Simulation summary

La2CuRuO6 (C2/m); HSE06; theoretical min. direct gap: 1.62 eV
brownmillerite-type In<sub>2</sub>Sr<sub>2</sub>O<sub>5</sub>; HSE06; theoretical min. direct gap: 2.31 eV
tetragonal ordered Mg<sub>0.2</sub>Hg<sub>0.8</sub>Te (I-4m2); HSE06; theoretical min. direct gap: 0.43 eV
monoclinic TiPbSr<sub>2</sub>O<sub>6</sub> (P2<sub>1</sub>/c); HSE06; theoretical min. direct gap: 3.42 eV; theoretical E<sub>g</sub> (with SOC): 3.23 eV; theoretical smallest direct gap including spin–orbit coupling (SOC): 3.45 eV
tetragonal Fe<sub>2</sub>ZnF<sub>6</sub> (P4<sub>2</sub>/mnm); HSE06; theoretical min. direct gap: 3.24 eV
LaNiIrO6 (P312); HSE06; theoretical min. direct gap: 1.69 eV
tetragonal PuCuBa<sub>2</sub>O<sub>6</sub> (I4/m); HSE06; theoretical min. direct gap: 2.83 eV; theoretical E<sub>g</sub> (with SOC): 2.69 eV
Tm2Te5O13 (P-1); HSE06 (remark: 4f levels left out); theoretical min. direct gap: 4.29 eV; theoretical E<sub>g</sub> (with SOC): 4.12 eV
orthorhombic RbNi<sub>4</sub>P<sub>3</sub>O<sub>12</sub> (Pnnm); HSE06; theoretical min. direct gap: 4.77 eV
orthorhombic PbSCNCl (Pnma); r²SCAN; theoretical min. direct gap: 3.44 eV; theoretical E<sub>g</sub> (with SOC): 2.83 eV
monoclinic NpNa<sub>2</sub>N<sub>3</sub> (C2/m); HSE06; theoretical min. direct gap: 2.14 eV; theoretical E<sub>g</sub> (with SOC): 1.63 eV; theoretical smallest direct gap including spin–orbit coupling (SOC): 1.67 eV
trigonal manganese bromide (P-3m1); PBE+D3 (remark: D3 may have made this false); theoretical min. direct gap: 1.93 eV [lab value: MnBr2 (P-3m1): band gap 5.1 eV (film, 2 layers, 1.7 K, scanning tunnelling spectroscopy)]